Measured properties

composition & method & unit cell volume \\
\hline
MnSb (NiAs type, P63/mmc, Z = 2) & experiment & 85.03 Å³, or 21.26 Å³ per atom \\
CoF2 (C4 (rutile) type, P42/mnm, Z = 2) & experiment & 70.99 Å³, or 11.83 Å³ per atom \\
UO2 (fluorite, Fm-3m, 12 atoms per cell, 1219 K) & experiment & 168.6 Å³, or 14.05 Å³ per atom \\
LiPr2IrO6 (P21/c, Z = 2, diffraction) & experiment & 241.6 Å³, or 12.08 Å³ per atom \\
Fe (δ, bcc, Im-3m, 2 atoms per cell, phase stable above 1400 C) & experiment & 25.41 Å³, or 12.71 Å³ per atom \\
CdIn2Te4 (thiogallate, I-4, Z = 2) & experiment & 477.4 Å³, or 34.10 Å³ per atom \\
TiB (Pnma, 8 atoms per cell, polycrystal, Debye-Scherrer X-ray powder diffraction) & experiment & 85.86 Å³, or 10.73 Å³ per atom \\
Fe3O4 (magnetite, Fd-3m, 56 atoms per cell, natural mineral from schist) & experiment & 591.4 Å³, or 10.56 Å³ per atom \\
LaSnPt (Pnma, 12 atoms per cell, powder X-ray diffraction) & experiment & 283.4 Å³, or 23.62 Å³ per atom \\
NbN (fcc, Fm-3m, 8 atoms per cell, 298 K) & experiment & 84.8 Å³, or 10.60 Å³ per atom \\
Rb2CuH4Cl4O2 (P42/mnm, 26 atoms per cell, diffraction) & experiment & 463.2 Å³, or 17.81 Å³ per atom \\
HoMnO3 (hexagonal, P63cm, Z = 6) & experiment & 372.4 Å³, or 12.41 Å³ per atom \\
MnTl2As2S5 (Cmce, 80 atoms per cell, 293 K, diffraction) & experiment & 1953 Å³, or 24.42 Å³ per atom \\
ScSnAu (F-43m, 12 atoms per cell, diffraction) & experiment & 264.5 Å³, or 22.04 Å³ per atom \\
Nd (β, bcc, Im-3m, 2 atoms per cell, above 863 C) & experiment & 70.44 Å³, or 35.22 Å³ per atom \\
Er2Au5F21 (P-1, Z = 2, diffraction) & experiment & 840.7 Å³, or 15.01 Å³ per atom \\